BiSc<sub>2</sub>O<sub>5</sub> (P2<sub>1</sub>/c) / PET-MAD, harmonic, on a structure that the potential relaxed and DFT didn't / ratio of the lowest phonon gap's upper edge to its lower (1 if there is no gap) by a learned potential: 1 / zero-point energy by a learned potential: 62.0 meV per atom / vibrational entropy at 298 K by a learned potential: 160.0 J/(mol K)
VCuSi (P4/nmm) / PET-MAD, harmonic, on a structure that the potential relaxed and DFT didn't / ratio of the lowest phonon gap's upper edge to its lower (1 if there is no gap) by a learned potential: 1.21 / zero-point energy by a learned potential: 46.9 meV per atom / vibrational entropy at 298 K by a learned potential: 72.3 J/(mol K)
Y5C3P (Pbam) / PET-MAD, harmonic, on a structure that the potential relaxed and DFT didn't / ratio of the lowest phonon gap's upper edge to its lower (1 if there is no gap) by a learned potential: 1 / zero-point energy by a learned potential: 43.8 meV per atom / vibrational entropy at 298 K by a learned potential: 242.1 J/(mol K)
Zr2SiN4 (Pmma) / PET-MAD, harmonic, on a structure that the potential relaxed and DFT didn't / ratio of the lowest phonon gap's upper edge to its lower (1 if there is no gap) by a learned potential: 1 / zero-point energy by a learned potential: 80.5 meV per atom / vibrational entropy at 298 K by a learned potential: 105.0 J/(mol K)
SbSe2 (P-3m1) / a learned potential, harmonic, on a structure that the potential relaxed and DFT didn't / ratio of the lowest phonon gap's upper edge to its lower (1 if there is no gap) by a learned potential: 1.07 / zero-point energy by a learned potential: 21.5 meV per atom / vibrational entropy at 298 K by a learned potential: 127.5 J/(mol K)
Sc<sub>4</sub>As<sub>2</sub>S<sub>3</sub> (Immm) / PET-MAD, harmonic, on a structure that the potential relaxed and DFT didn't / ratio of the lowest phonon gap's upper edge to its lower (1 if there is no gap) by a learned potential: 1 / zero-point energy by a learned potential: 37.2 meV per atom / vibrational entropy at 298 K by a learned potential: 257.4 J/(mol K)
Ca<sub>2</sub>RhSi (Pmc2<sub>1</sub>) / PET-MAD, harmonic, on a structure that the potential relaxed and DFT didn't / ratio of the lowest phonon gap's upper edge to its lower (1 if there is no gap) by a learned potential: 1.12 / zero-point energy by a learned potential: 30.7 meV per atom / vibrational entropy at 298 K by a learned potential: 140.0 J/(mol K)
Mg<sub>5</sub>CBi<sub>2</sub> (Cmcm) / PET-MAD, harmonic, on a structure that the potential relaxed and DFT didn't / ratio of the lowest phonon gap's upper edge to its lower (1 if there is no gap) by a learned potential: 1.29 / zero-point energy by a learned potential: 38.3 meV per atom / vibrational entropy at 298 K by a learned potential: 268.0 J/(mol K)
WTa2CN2 (Amm2) / a learned potential, harmonic, on a structure that the potential relaxed and DFT didn't / ratio of the lowest phonon gap's upper edge to its lower (1 if there is no gap) by a learned potential: 2.12 / zero-point energy by a learned potential: 77.7 meV per atom / vibrational entropy at 298 K by a learned potential: 108.0 J/(mol K)
Ta<sub>7</sub>NiSi<sub>4</sub> (Amm2) / a learned potential, harmonic, on a structure that the potential relaxed and DFT didn't / ratio of the lowest phonon gap's upper edge to its lower (1 if there is no gap) by a learned potential: 1.54 / zero-point energy by a learned potential: 39.8 meV per atom / vibrational entropy at 298 K by a learned potential: 358 J/(mol K)
LiRu<sub>2</sub>Si (Fm-3m) / a learned potential, harmonic, on a structure that the potential relaxed and DFT didn't / ratio of the lowest phonon gap's upper edge to its lower (1 if there is no gap) by a learned potential: 1.5 / zero-point energy by a learned potential: 51.4 meV per atom / vibrational entropy at 298 K by a learned potential: 98.4 J/(mol K)
Lu2Sn2O7 (Fd-3m), element: Lu / a learned potential, harmonic, on a structure that the potential relaxed and DFT didn't / ratio of the lowest phonon gap's upper edge to its lower (1 if there is no gap) by a learned potential: 1.04 / zero-point energy by a learned potential: 66.0 meV per atom / vibrational entropy at 298 K by a learned potential: 226 J/(mol K) / mean frequency of Lu's vibrations by a learned potential: 117 cm⁻¹ / root-mean-square displacement of Lu along one axis at 298 K by a learned potential: 0.071 Å [measured: standard entropy = 229.8 J/(mol K) (powder, 298.15 K, adiabatic calorimetry from 8 K)]
LiGaSe2 (I-42d), element: Se / a learned potential, harmonic, on a structure that the potential relaxed and DFT didn't / ratio of the lowest phonon gap's upper edge to its lower (1 if there is no gap) by a learned potential: 1.19 / zero-point energy by a learned potential: 38.3 meV per atom / vibrational entropy at 298 K by a learned potential: 125.6 J/(mol K) / mean frequency of Se's vibrations by a learned potential: 148 cm⁻¹ / root-mean-square displacement of Se along one axis at 298 K by a learned potential: 0.111 Å
Ba3Ge2P4 (P21/c) / a learned potential, harmonic, on a structure that the potential relaxed and DFT didn't / ratio of the lowest phonon gap's upper edge to its lower (1 if there is no gap) by a learned potential: 1.13 / zero-point energy by a learned potential: 32.3 meV per atom / vibrational entropy at 298 K by a learned potential: 310.5 J/(mol K)
ScGaHfO5 (P2/m) / PET-MAD, harmonic, on a structure that the potential relaxed and DFT didn't / ratio of the lowest phonon gap's upper edge to its lower (1 if there is no gap) by a learned potential: 1 / zero-point energy by a learned potential: 68.7 meV per atom / vibrational entropy at 298 K by a learned potential: 147.2 J/(mol K)
InSiPS<sub>2</sub> (P6<sub>3</sub>mc) / PET-MAD, harmonic, on a structure that the potential relaxed and DFT didn't / ratio of the lowest phonon gap's upper edge to its lower (1 if there is no gap) by a learned potential: 1.08 / zero-point energy by a learned potential: 47.4 meV per atom / vibrational entropy at 298 K by a learned potential: 139.5 J/(mol K)
CoPb (P4/nmm) / PET-OMat, harmonic, on a structure that the potential relaxed and DFT didn't / ratio of the lowest phonon gap's upper edge to its lower (1 if there is no gap) by a learned potential: 1 / zero-point energy by a learned potential: 21.6 meV per atom / vibrational entropy at 298 K by a learned potential: 93.6 J/(mol K)
Fe3CrV4O16 (C2) / a learned potential, harmonic, on a structure that the potential relaxed and DFT didn't / ratio of the lowest phonon gap's upper edge to its lower (1 if there is no gap) by a learned potential: 1.17 / zero-point energy by a learned potential: 74.6 meV per atom / vibrational entropy at 298 K by a learned potential: 434 J/(mol K)
InRhVO<sub>6</sub> (Pmmn) / PET-OMat, harmonic, on a structure that the potential relaxed and DFT didn't / ratio of the lowest phonon gap's upper edge to its lower (1 if there is no gap) by a learned potential: 1.02 / zero-point energy by a learned potential: 70.7 meV per atom / vibrational entropy at 298 K by a learned potential: 169.2 J/(mol K)
Ag3SbO3 (P-31m) / PET-MAD, harmonic, on a structure that the potential relaxed and DFT didn't / ratio of the lowest phonon gap's upper edge to its lower (1 if there is no gap) by a learned potential: 1.28 / zero-point energy by a learned potential: 51.1 meV per atom / vibrational entropy at 298 K by a learned potential: 205.8 J/(mol K)
Mn8Sb16O33 (P1) / a learned potential, harmonic, on a structure that the potential relaxed and DFT didn't / ratio of the lowest phonon gap's upper edge to its lower (1 if there is no gap) by a learned potential: 1.03 / zero-point energy by a learned potential: 58.9 meV per atom / vibrational entropy at 298 K by a learned potential: 1379 J/(mol K)
NbPt<sub>3</sub>Si (P4/nmm) / PET-MAD, harmonic, on a structure that the potential relaxed and DFT didn't / ratio of the lowest phonon gap's upper edge to its lower (1 if there is no gap) by a learned potential: 1.19 / zero-point energy by a learned potential: 31.6 meV per atom / vibrational entropy at 298 K by a learned potential: 170.5 J/(mol K)
BaSr<sub>3</sub>Pt<sub>5</sub> (Cmcm) / PET-MAD, harmonic, on a structure that the potential relaxed and DFT didn't / ratio of the lowest phonon gap's upper edge to its lower (1 if there is no gap) by a learned potential: 1 / zero-point energy by a learned potential: 18.0 meV per atom / vibrational entropy at 298 K by a learned potential: 418.5 J/(mol K)
AlSnN (P3m1) / PET-MAD, harmonic, on a structure that the potential relaxed and DFT didn't / ratio of the lowest phonon gap's upper edge to its lower (1 if there is no gap) by a learned potential: 1 / zero-point energy by a learned potential: 68.1 meV per atom / vibrational entropy at 298 K by a learned potential: 70.2 J/(mol K)